Experimental results

MoBe2 (hexagonal, P63/mmc, Z = 4) | experimental | volume of the unit cell 124.5 Å³, or 10.37 Å³ per atom
SiC (F-43m, 8 atoms per cell, diffraction) | experimental | volume of the unit cell 82.77 Å³, or 10.35 Å³ per atom
PrN (NaCl type, Fm-3m, Z = 4) | experimental | volume of the unit cell 137 Å³, or 17.12 Å³ per atom
PdH (β, NaCl type, Fm-3m, Z = 4, extrapolated to stoichiometric PdH) | experimental | volume of the unit cell 69.43 Å³, or 8.68 Å³ per atom
Ho (A3, P63/mmc, 2 atoms per cell) | experimental | volume of the unit cell 62.14 Å³, or 31.07 Å³ per atom
Li4MoO5 (P-1, 20 atoms per cell, diffraction) | experimental | volume of the unit cell 178.3 Å³, or 8.91 Å³ per atom
AuNa2 (CuAl2 type (C16), I4/mcm, Z = 4) | experimental | volume of the unit cell 301.7 Å³, or 25.14 Å³ per atom
LiCo(CO)4 (P-43m, 10 atoms per cell, crystal structure determination) | experimental | volume of the unit cell 170.2 Å³, or 17.02 Å³ per atom